DFT (PBEsol) gives Nb$_2$Zr$_2$CN [P4mm] an enthalpy of formation of -0.71 eV atom⁻¹. r²SCAN+U gives Ba$_2$VO$_4$ [I4/mmm] an enthalpy of formation of -2.94 eV atom⁻¹. DFT (r2SCAN) predicts that LiRaP [P6$_3$/mmc] has an enthalpy of formation of -0.99 eV atom⁻¹. r²SCAN+rVV10 predicts that KPbBi [P6$_3$mc] has an enthalpy of formation of -0.34 eV atom⁻¹. r²SCAN+rVV10 predicts that K5I4Br [C2/m] has an enthalpy of formation of -1.75 eV atom⁻¹. DFT (PBEsol) gives HfRhCoAl [P4mm] an enthalpy of formation of -0.71 eV atom⁻¹. DFT (r2SCAN) predicts that MgNi$_2$Be [P4/mmm] has an enthalpy of formation of -0.23 eV atom⁻¹. PET-OMAD-S (machine-learned potential) gives B8PN7 [P3m1] an enthalpy of formation of -0.95 eV atom⁻¹. DFT (r2SCAN) predicts that Zr$_3$Tc$_2$Ge$_3$ [Cmcm] has an enthalpy of formation of -0.64 eV atom⁻¹. r²SCAN+rVV10 predicts that CaICl$_3$ [P2/m] has an enthalpy of formation of -1.69 eV atom⁻¹. r²SCAN+D4 predicts that AgIF$_2$ [R-3m] has an enthalpy of formation of -0.94 eV atom⁻¹. DFT (PBE) predicts that MgCdZnO$_3$ [Cmc2$_1$] has an enthalpy of formation of -1.69 eV atom⁻¹. DFT (r2SCAN) predicts that SrCa$_2$N$_2$ [C2/c] has an enthalpy of formation of -0.84 eV atom⁻¹. DFT (r2SCAN) gives ZrNbCN [I4$_1$md] an enthalpy of formation of -1.24 eV atom⁻¹. DFT (r2SCAN) gives CaEu$_4$Br$_4$F$_6$ [I4/mmm] an enthalpy of formation of -3.46 eV atom⁻¹. DFT (r2SCAN) gives NaBeH$_3$ [Cmcm] an enthalpy of formation of -0.18 eV atom⁻¹. r²SCAN+rVV10 gives MnFe$_2$S$_4$ [R3m] an enthalpy of formation of -0.68 eV atom⁻¹. Measurements on AuAl2 (Fm-3m) find a formation enthalpy of -30.2 kcal/mol (298 K). PBE+D3 gives purple plague (AuAl$_2$) an enthalpy of formation of -0.45 eV atom⁻¹. DFT (r2SCAN) predicts that RuNbO$_4$ [Cmmm] has an enthalpy of formation of -2.03 eV atom⁻¹. DFT (r2SCAN) predicts that ScB3O6 [C2] has an enthalpy of formation of -2.88 eV atom⁻¹. PET-MAD-S 1.6 (machine-learned potential) predicts that Nb2AlC MAX phase [P63/mmc] has an enthalpy of formation of -0.62 eV atom⁻¹. SevenNet-0 (machine-learned potential) predicts that CaMgAsI [Pmm2] has an enthalpy of formation of -0.94 eV atom⁻¹. PET-OMat-S (machine-learned potential) predicts that TlH3 [Pm-3m] has an enthalpy of formation of 0.54 eV atom⁻¹. DFT (r2SCAN) predicts that CuMn$_2$O$_5$(OH) [Pmn2$_1$] has an enthalpy of formation of -1.48 eV atom⁻¹. DFT (PBE) predicts that ScYAl$_2$N$_4$ [P4mm] has an enthalpy of formation of -1.29 eV atom⁻¹. DFT (r2SCAN) gives Li$_6$NS [P-3m1] an enthalpy of formation of -0.64 eV atom⁻¹. DFT (r2SCAN) gives MgPd$_3$PbSe$_2$ [R-3m] an enthalpy of formation of -0.54 eV atom⁻¹. r²SCAN+rVV10 predicts that Rb$_6$Po$_2$S [I4/mmm] has an enthalpy of formation of -1.09 eV atom⁻¹. r²SCAN+D4 predicts that C2H3O2Cl [P21] has an enthalpy of formation of -0.44 eV atom⁻¹. r²SCAN+U gives Sr3Fe2O5F2 [I4/mmm] an enthalpy of formation of -2.86 eV atom⁻¹. DFT (PBE) gives TmAu$_3$ [Pmma] an enthalpy of formation of -0.71 eV atom⁻¹. As measured, AlBr3 (P21/c) has a formation enthalpy of -527.2 kJ/mol (298.15 K, evaluated thermochemical table). r²SCAN+rVV10 predicts that aluminum bromide (AlBr$_3$) [C2/m] has an enthalpy of formation of -1.25 eV atom⁻¹.